Computed values

* Ba5Sb3F (space group I4/mcm), electrons: HSE06+SOC thermopower S with 1e+18 carriers/cm³ at 900 K -596 uV/K, thermopower S with 1e+19 carriers/cm³ at 900 K -447 uV/K, thermopower S with 1e+20 carriers/cm³ at 900 K -258 uV/K, thermopower S with 1e+21 carriers/cm³ at 900 K -86 uV/K
* Hf5Ir3B (space group P63/mcm), (11-22) surface: DFT (PBEsol) surface formation energy 2.02 J/m2
* La2Co3IrP4 (space group P-4m2): r2SCAN meta-GGA bulk elastic modulus 152 GPa
* GaBiO (space group R-3m): AM05 (remark: doubtful: it includes the strain energy of another functional's geometry) ΔEf -0.74 eV atom⁻¹
* ZrNbFe4Sn2 (space group P4/mmm): rev-vdW-DF2 ΔEf -0.19 eV atom⁻¹
* Sc2O2Se (space group P-3m1): a fit to the RPA's screening (on r2SCAN's bands) screening wavenumber 1.40 Å⁻¹
* BaSrMnTe3 (space group Cmcm): r2SCAN+rVV10 (remark: elastically unstable) C44 -7.2 GPa, C55 20.0 GPa, C66 27.0 GPa
* PtTeS/arsenene bilayer: r2SCAN+rVV10 with HSE06 band edges ΔEc (PtTeS relative to arsenene) -1.354 eV
* La3CoIn (space group C2/m): r2SCAN meta-GGA Vzz(Co) 7.81 ×10²¹ V/m², asymmetry parameter η of the Co EFG tensor 0.50, Co quadrupolar coupling constant CQ (absolute value) 79.3 MHz, highest-frequency Co NQR line 16.6 MHz, Vzz(In) 4.86 ×10²¹ V/m², asymmetry parameter η of the In EFG tensor 0.12
* Ni15Al4As (space group P4/mmm): r2SCAN meta-GGA C11 286 GPa, C12 164 GPa, C13 160 GPa, C33 289 GPa, C44 136 GPa, C66 144 GPa
* CaAu6In (space group Pm-3): r2SCAN meta-GGA plasma energy ħω_p 5.64 eV, r.m.s. Fermi speed 9.30 ×10⁵ m/s, ρλ 15.3 ×10⁻¹⁶ Ω m²
* Zr7Bi4 (space group C2/m): r2SCAN meta-GGA ΔEf -0.42 eV atom⁻¹
* C22H34N2Ni2O20 (space group P-1): r2SCAN+rVV10 bulk elastic modulus 31 GPa
* Zn3Sb2P4 (space group P-1), spin polarization neglected: r2SCAN+rVV10 calculated minimum direct band gap 0.79 eV
* KOH (space group P2_1/c), (11-2) face, outermost layer H, subsurface O, from the bulk band edges: HSE06 hybrid DFT surface ionization potential 5.20 eV
* thortveitite (Sc2Si2O7) (space group C2/m), chlorine substitutional on oxygen (Cl(O)), Wyckoff position 2c at (0, 0, 0.5), growth conditions giving the defect its lowest formation energy: r2SCAN with HSE06 band edges formation energy E_f of the defect with charge +1 for a Fermi level at the top of the valence band -1.90 eV, formation energy E_f of the defect with charge 0 for a Fermi level at the top of the valence band 3.61 eV, formation energy E_f of the defect with charge -1 for a Fermi level at the top of the valence band 9.68 eV
* Ta3W3Mo2 (space group Immm): r2SCAN meta-GGA interband contribution to ε2 at 3 eV 20, interband contribution to ε2 at 5 eV 21
* Hf2CuGe2 (space group C2/m), (100) face, 8.9 Å thick layer: HSE06 hybrid DFT density of electronic states g(E) within roughly 0.2 eV on either side of the Fermi level 0.449 states/eV per atom
* La4Ni3Ru (space group Pmm2): r2SCAN meta-GGA N_5d(EF) of La in states/(eV·La atom) 0.73, N_4f(EF) of La in states/(eV·La atom) 0.075, N_3d(EF) of Ni in states/(eV·Ni atom) 0.30, N_4d(EF) of Ru in states/(eV·Ru atom) 0.46
* KAg2Sb2 (space group C2/m), 121Sb Mössbauer spectrum: r2SCAN+rVV10 isomer shift at Sb nuclei (InSb standard) -0.22 mm/s, nuclear quadrupole coupling constant of antimony -9.40 mm/s, Vzz(Sb) 21.4 ×10²¹ V/m², asymmetry parameter η of the Sb EFG tensor 0.18
* Cd4S2SeTe (space group Cm): Stillinger-Weber (force field) bulk elastic modulus 54 GPa
* Ac2AuAs2O (space group C2/m): r2SCAN meta-GGA energy above hull (E_hull) 0.0 meV atom⁻¹, cohesive energy 5.08 eV atom⁻¹, mass density 9.27 g/cm^3, heat of formation with spin-orbit effects included -1.903 eV atom⁻¹
* L10 CoPt: r2SCAN meta-GGA largest site-resolved magnetic moment 2.20 μB, μ0M 1.07 T, magnitude of the spin polarization at the Fermi level 59 %, energy by which FM order is favored over the best competing order 25 meV per magnetic atom; vs expt.: ordered moment 1.7 μB (for Co, on a powder), net moment 1.2 μB/atom
* CuMg2InS4 (space group I-42m): r2SCAN meta-GGA static dielectric constant 7.9
* BeSc2Se4 (space group Fd-3m): r2SCAN meta-GGA mass density 4.48 g/cm^3, E_compound − E_competing phases 66 meV atom⁻¹, cohesive energy 4.75 eV atom⁻¹
* TiTa2Mo (space group F-43m): r2SCAN meta-GGA EPC constant λ 1.391, electronic mean free path ℓ at 300 K 1.794 nm
* Mg2IrPt (space group P4/mmm): r2SCAN meta-GGA N_5d(EF) of Ir in states/(eV·Ir atom) 0.52, N_5d(EF) of Pt in states/(eV·Pt atom) 0.24
* C15H13N3O2 (space group P-1): r2SCAN+SOC valence-band spin splitting 0.00 meV, k-linear spin-splitting coefficient of the valence band 0.00 eV Å, spin splitting ΔCB 0.00 meV, conduction-band spin-splitting coefficient α 0.00 eV Å
* Hf2Al (space group P6_3/mmc): r2SCAN meta-GGA V/N 19.7 Å^3/atom
* pyrophyllite dehydroxylate (Al2Si4O11): r2SCAN+rVV10 energy above hull (E_hull) 56 meV atom⁻¹, cohesive energy 6.52 eV atom⁻¹, mass density 2.62 g/cm^3
* BaReO3 (space group Pm-3m), (310) face: r2SCAN meta-GGA surface formation energy 1.36 J/m2
* V4O3F9 (space group P1): r2SCAN+U shifted to the HSE06 gap refractive index in the long-wavelength limit 1.92, optical permittivity ε_opt 3.70, refractive index at 589 nm 2.09, long-wavelength Δn 0.295, birefringence (λ = 589 nm) 0.451, lowest photon energy with direct absorption coefficient α_dir ≥ 1 μm⁻¹ 2.56 eV